DFT results

Q: What does r2SCAN give for Al$_{2}$Zn$_{5}$S$_{8}$ [I$\bar{4}$m2] (at a temperature of 600 K)?
A: The phonon thermal conductivity is 5.3 W/(m K), the isotopically pure lattice thermal conductivity is 5.3 W/(m K), the lattice contribution to the thermal conductivity with 100 nm grains is 2.9 W/(m K), the phonon thermal diffusivity is 2.6 mm²/s, the heat capacity at constant volume (C$_{v}$) is 2.00 MJ/(m³ K) and the heat-capacity-weighted anharmonic linewidth-to-frequency ratio in percent is 2.3.

Task: estimate the r2SCAN result for Ba2YO3F [P4/nmm].
Answer: r2SCAN band gap without spin-orbit coupling 3.88 eV

Task: estimate the r2SCAN result for half-Heusler ScNiBi [F-43m].
Answer: VB1–VB2 splitting 0.00 eV

Task: estimate the r2SCAN result for RhCrAlO$_{6}$ [P4$_{2}$nm] (at a temperature of 600 K).
Answer: median MFP of heat-carrying phonons 27 nm, median v$_{g}$ of heat-carrying phonons 4.5 km s⁻¹ and τ$_{median}$ of heat-conducting phonons 4.7 ps

Q: What does HSE06 give for Nb$_{8}$Cu$_{2}$O$_{21}$ [C2/m]?
A: The calculated band gap is 2.1 eV.
In the lab, it shows a band gap of 1.65 eV (powder, UV-vis diffuse reflectance).

Q: What does r2SCAN give for LaYO$_{3}$ (lanthanum yttrium oxide) [P2/m]?
A: The unit cell dimension a is 6.006 Å, the unit cell dimension b is 3.818 Å, the cell parameter along the c axis is 6.570 Å, the ρ$_{calc}$ is 6.081 g/cm³, the average distance from each atom to its closest neighbor is 2.313 Å and the β angle of the conventional unit cell is 90.70 deg.

Q: What does r2SCAN+SOC give for BiCo$_{4}$In$_{4}$Sb$_{3}$ [P$\bar{4}$3m] (uniaxial strain ε = -1% along [110])?
A: The mean atomic volume is 20 Å^3/atom.

Task: estimate the r2SCAN+rVV10 result for HfAg$_{2}$RbBr$_{8}$ [P$\bar{1}$].
Answer: mean atomic volume 31 Å^3/atom

Task: estimate the r2SCAN result for LiNaH$_{2}$ [R$\bar{3}$m].
Answer: VB1–VB2 splitting 0.97 eV

Q: What does MN15-L give for Pt$_{2}$VMoSe$_{8}$ [P2] (remark: doubtful)?
A: The D(E) averaged from about 0.4 eV below to about 0.4 eV above E$_{F}$ is 0.326 states/eV per atom, the spin polarization P close to the Fermi level is -14.51 % and the largest on-site spin moment is 1.860 μ_B.

Task: estimate the r2SCAN result for Ba$_{2}$TiO$_{4}$ (barium orthotitanate) [P2$_{1}$/c].
Answer: bulk elastic modulus 70 GPa

Task: estimate the r2SCAN with HSE06 band edges result for the $\mathrm{N_{S}}$ defect in ZnP$_{2}$S$_{6}$ [C2/c] (8f site at (0.15, 0.44, 0.58), most favorable growth conditions for the defect) (remark: further charges may be stable).
Answer: formation energy in the 0 charge state with the Fermi level at the valence band maximum 1.84 eV and formation energy in the -1 charge state with the Fermi level at the valence band maximum 2.64 eV

Task: estimate the r2SCAN result for melt-quenched amorphous SnO$_{2}$-Ga$_{2}$O$_{3}$-GeO$_{2}$ (molar ratio 80.2:9.9:9.9) (remark: a learned potential made the glass).
Answer: zero-frequency dielectric constant 14.591

Task: estimate the vdW-DF3-opt2 result for AlGa$_{2}$B$_{2}$N$_{5}$ [R3m] (at 9 GPa).
Answer: m$_{h}$* (harmonic average over directions) 0.740 m₀

Q: What does r2SCAN give for Ga$_{2}$BaSi$_{2}$O$_{8}$ [C2/c]?
A: The formation energy relative to the convex hull is 10 meV/atom, the E$_{coh}$ per atom is 5.84 eV per atom and the ρ$_{calc}$ is 3.99 g/cm³.

Task: estimate the r2SCAN+rVV10 result for melt-quenched amorphous HfO$_{2}$-La$_{2}$O$_{3}$-SiO$_{2}$ (molar ratio 69.4:15.6:15) (remark: a learned potential made the glass).
Answer: mean Born charge of Hf 4.83 e, mean Born charge of La 4.19 e, mean Born charge of O -2.41 e and mean Born charge of Si 3.34 e

Q: What does r2SCAN give for GaRhNi$_{2}$ [I$\bar{4}$m2]?
A: The ω$_{p}$ is 4.96 eV, the root mean square (RMS) electron velocity on the Fermi surface is 4.24 ×10⁵ m/s, the resistivity–mean free path product (ρλ) is 12.0 ×10⁻¹⁶ Ω m², the minimum plasma frequency is 4.40 eV, the largest principal plasma frequency is 5.93 eV and the ρ × λ (best axis) is 9.75 ×10⁻¹⁶ Ω m².

Task: estimate the dielectric-dependent PBE0 result for Lu$_{0.8}$Si$_{0.2}$O$_{1.6}$ in contact with 4H-SiC (remark: a learned potential made the glass).
Answer: calculated insulator band gap 6.092 eV

Q: What does r2SCAN+SOC give for AgRb$_{2}$Cs$_{3}$Cl$_{6}$ [C2/m]?
A: The valence-band spin splitting is 0.00 meV, the k-linear spin-splitting coefficient of the valence band is 0.00 eV Å, the conduction-band spin splitting Δ$_{c}$ is 0.00 meV and the linear spin-splitting coefficient of the conduction band is 0.00 eV Å.

Task: estimate the r2SCAN result for Al8P5Bi3 [Pm] (remark: doubtful: the gap is so narrow that the bands may be inverted).
Answer: m$_{h}$* (harmonic average over directions) 0.249 m₀

Q: What does r2SCAN+rVV10 give for Im-3m Nb(110) on R-3m Ba3As2O8(01-12) (remark: this method failed a lab check: work of separation)?
A: The work of separation is 1.07 J m-2.

Q: What does r2SCAN give for Sc2AsS [P63/mmc]?
A: The ω$_{p}$ is 3.78 eV, the root mean square (RMS) electron velocity on the Fermi surface is 4.73 ×10⁵ m/s, the resistivity–mean free path product (ρλ) is 17.1 ×10⁻¹⁶ Ω m², the minimum plasma frequency is 2.76 eV, the largest principal plasma frequency is 4.19 eV and the ρ × λ (best axis) is 14.4 ×10⁻¹⁶ Ω m².

Task: estimate the r2SCAN result for Ru$_{3}$WSi$_{2}$ [P4/mmm].
Answer: calculated band gap 0.0 eV

Q: What does r2SCAN+U give for VNb$_{2}$Ba$_{3}$O$_{9}$ [P$\bar{3}$m1]?
A: The shear modulus is 95.7 GPa, the E is 236 GPa, the Poisson's ratio is 0.23, the ρ$_{calc}$ is 6.42 g/cm³, the bulk modulus under hydrostatic loading is 146 GPa and the universal anisotropic index is 0.00.

Q: What does r2SCAN give for AuPtCa [Imma]?
A: The average QTAIM atomic volume of Ca is 13.5 Å^3, the average QTAIM atomic volume of Pt is 23.4 Å^3 and the average QTAIM atomic volume of Au is 22.4 Å^3.

Task: estimate the MACE-MPA-0+D3(BJ) (machine-learned potential) result for AlBiLa$_{2}$O$_{6}$ [I4/m].
Answer: lowest zone-center optical phonon frequency (negative if imaginary) -174.3 cm^-1

Task: estimate the r2SCAN+rVV10 result for CuAgBrCl$_{2}$ [P$\bar{1}$].
Answer: conduction-band effective mass at 15° from [1$\bar{1}$0] 9.1 m₀ and conduction-band effective mass at 14° from [10$\bar{1}$] 15 m₀

Task: estimate the r2SCAN result for ThCdRb$_{2}$O$_{4}$ [P2/m].
Answer: hole effective mass at 3 degrees from the crystallographic a direction 1.5 m₀, hole mass along the b-axis 2.6 m₀ and hole eff. mass (3° from ab-plane normal) 11 m₀

Task: estimate the r2SCAN result for Al$_{4}$Au$_{4}$Mg$_{3}$ [Immm].
Answer: CIELAB lightness L* 87, redness (a*) 0.00, color parameter b* 5 and chroma in the CIE L*a*b* colour space 5

Task: estimate the rVV10 result for Cu4In2Al2S6TeSe [P1] (remark: doubtful: it includes the strain energy of another functional's geometry).
Answer: E$_{f}$ -0.6 eV per atom

Task: estimate the PBEsol result for TlH3Cu2S2O10 [C2/m].
Answer: E$_{f}$ -1.1 eV per atom

Task: estimate the strained cells' stresses (r2SCAN) result for Cu4CdZnO8 [I-4m2].
Answer: longitudinal modulus M passed to AMSET 105 GPa